According to an estimate of Ce³⁺'s light (PBEsol ΔSCF and a learned potential's force constants, scaled to measurement), La12Sc8Al11BO48 (I-4) (site: La1) has an estimated Ce³⁺ 5d–4f photoluminescence (PL) energy of 1.85 eV.